First-principles data

* Y2InCl7 in Pnma: r²SCAN+rVV10 energy offset between the first and second valence bands 0.00 eV
* SnHf3O8 in P-43m, no. 215: HSE12s+SOC lowest zone-centre optic mode frequency (negative when imaginary) 116.6 cm-1
* Al2Ir2Mn2TaZr in P-4m2, no. 115: r2SCAN meta-GGA theoretical E_g^SOC 0.00 eV
* Mn5Si3 in I4/mcm, no. 140: r2SCAN meta-GGA plasma frequency 2.48 eV, RMS Fermi velocity 2.51 ×10⁵ m/s, ρ_0λ product 22.1 ×10⁻¹⁶ Ω m², minimum plasma energy ħω_p 1.80 eV, largest principal value of ω_p 3.47 eV, resistivity scaling figure of merit ρλ for the best axis 12.4 ×10⁻¹⁶ Ω m²
* CrB-type GaSc: r2SCAN meta-GGA one-dimensional rms displacement of Sc atoms at 0 K 0.048 Å, one-dimensional rms displacement of Ga atoms at 0 K 0.042 Å
* Co2ThPaO8 in I-4m2: r²SCAN+U effective mass of electrons in the (001) plane 19 m₀, electron effective mass along c 20 m₀
* CdCs2Cl3F in Immm, no. 71: r²SCAN+rVV10 V_zz at the Cs nucleus -1.87 ×10²¹ V/m², quadrupole asymmetry parameter for cesium 0.52, Cs quadrupolar coupling constant C_Q (absolute value) 0.155 MHz, maximum cesium nuclear quadrupole resonance (NQR) frequency 0.032 MHz, V_zz at the Cd nucleus 4.76 ×10²¹ V/m², quadrupole asymmetry parameter for cadmium 0.44
* Ni4TiZr2As4 in Pm, no. 6: r2SCAN meta-GGA C44 85.5 GPa, C55 65.1 GPa, C66 76.8 GPa, C15 -8.0 GPa, C25 0.7 GPa, C35 -8.8 GPa
* hexagonal La2O3, Y–O complex (Y_La–O_i): HSE06 hybrid DFT (remark: a level of Y_La(-1) may be missing) E_bind for Fermi level at the conduction band minimum (positive if bound) 0.03 eV
* AlLuO3 in I4/mcm, no. 140: r2SCAN meta-GGA O 2p PDOS per atom integrated over occupied states 5.1, O 2p-band center vs. VBM (occupied states) -2.32 eV
* Zn4Ag4Mg3 in I4/mmm, no. 139: r2SCAN meta-GGA average Bader volume per Mg atom 6.1 Å³, average Bader volume per Ag atom 23.8 Å³, average Bader volume per Zn atom 17.1 Å³
* InNi2Dy2 in Cmmm, no. 65: r2SCAN meta-GGA width of the photon-energy range with hyperbolic dispersion 0.00 eV, interband ε_2 averaged over 800–2500 nm 35
* Cs4Mg2Pb2As3P in Fmm2: r2SCAN meta-GGA lowest zone-centre optic mode frequency (negative when imaginary) -105.7 cm-1
* BaBSe3 in P21/c, no. 14: r²SCAN+rVV10 K/G 2.38, longitudinal wave speed c_L 3.10 km/s, transverse speed of sound 1.61 km/s, average acoustic velocity 1.80 km/s, Debye characteristic temperature 179 K, lower limit of lattice thermal conductivity 0.39 W/mK
* Bi4Au2Pd in C2/m, no. 12: r²SCAN+rVV10 volume-specific absorption cross-section σ_abs/V of a small sphere in H₂O (400–700 nm) 15 μm²/μm³, volume-specific absorption cross-section σ_abs/V of a small sphere in H₂O (700–1350 nm) 2.3 μm²/μm³
* BiZn5 in P6/mmm, no. 191: r2SCAN meta-GGA real part of the dielectric constant at a wavelength of 633 nm -34, imaginary part of the relative permittivity at 633 nm 35
* Sc6Zn23Si in Fm-3m: r2SCAN meta-GGA wavelength of the dip in R(λ) 510 nm, reflectance at the dip 51 %
* SnFeNiO4 in Imma, no. 74: r²SCAN+U energy above the hull (EAH) 34 meV per atom, calculated density 6.05 g/cm³, SOC-corrected formation energy -1.604 eV/atom
* film of rhombohedral BaTiO3 (11-20) on SnO2 (100), lattice match 2: r²SCAN+rVV10 separation work 1.50 J/m², smallest cross-interface atomic separation 2.01 Å, interfacial dipole -1.79 eV
* Cu2Li2TeO6 in C2/m, no. 12: HSE06 hybrid DFT theoretical width of the largest electronic gap close to E_F 3.882 eV, theoretical HOMO-LUMO energy gap ΔE_HL 3.882 eV, maximum site-projected spin moment 0.738 μB
* Y2NiPd in P21/m: r2SCAN meta-GGA formation energy per atom -0.63 eV/atom
* theta-Al2O3, F–Hf complex (FO–HfAl): PBE0 E_bind for (F_O–Hf_Al)^{••} from F_O^{•} + Hf_Al^{•} (positive if bound) -0.88 eV, E_bind for (F_O–Hf_Al)^{×} from F_O^{•} + Hf_Al′ (positive if bound) 0.93 eV, E_bind for (F_O–Hf_Al)′ from F_O^{×} + Hf_Al′ (positive if bound) 1.92 eV, E_bind for (F_O–Hf_Al)′′ from F_O′ + Hf_Al′ (positive if bound) 1.68 eV
* RhSrH5 in Pbcm, no. 57: r2SCAN meta-GGA C44 33.4 GPa, C55 28.8 GPa, C66 24.5 GPa
* beta-ZnP2 in P21/c: r2SCAN meta-GGA bulk modulus B 76 GPa; vs experiment: bulk modulus = 64.5 GPa (single crystal, ultrasonic velocities)
* MgMoN2 in P63/mmc: HSE06 with spin-orbit coupling where it matters, at 300 K m*_DOS,e (HSE06) 3.24 m₀
* GaPtHfLi in F-43m, no. 216: HSE06 hybrid DFT mean atomic volume 15.3 Å3/atom
* WMo11 in Immm, +1.8% shear strain between [001] and [010]: EAM (force field) energy difference ΔE with respect to the unstrained lattice 1.845 meV per atom, shear stress σ_s 2.098 GPa
* PdNi2Te2 in C2/c, no. 15: r2SCAN meta-GGA theoretical E_g^SOC 0.00 eV
* Mg2Cs2Po3 in C2/m, no. 12: r²SCAN+rVV10 formation energy per atom -0.99 eV/atom
* Li4GeTcO6 in C2, no. 5: r2SCAN meta-GGA VB1–VB2 splitting in the spin channel of the VBM 0.09 eV
* AlAgGeTe4 in I-4, no. 82, positive charge carriers (holes): HSE06 with spin–orbit coupling peak relaxation-time-normalized power factor at room temperature with S at least 100 μV K⁻¹ in absolute value 3.0 ×10¹⁰ W/(m K² s), peak relaxation-time-normalized power factor at 600 K with S at least 100 μV K⁻¹ in absolute value 22 ×10¹⁰ W/(m K² s)
* Zn3IrBa in I4mm, no. 107: PET-OMAD-S (machine-learned potential) (remark: doubtful: it relaxed to a cell whose proportions differ from the given one's by over 8%) lowest zone-centre optic mode frequency (negative when imaginary) 61.25 cm-1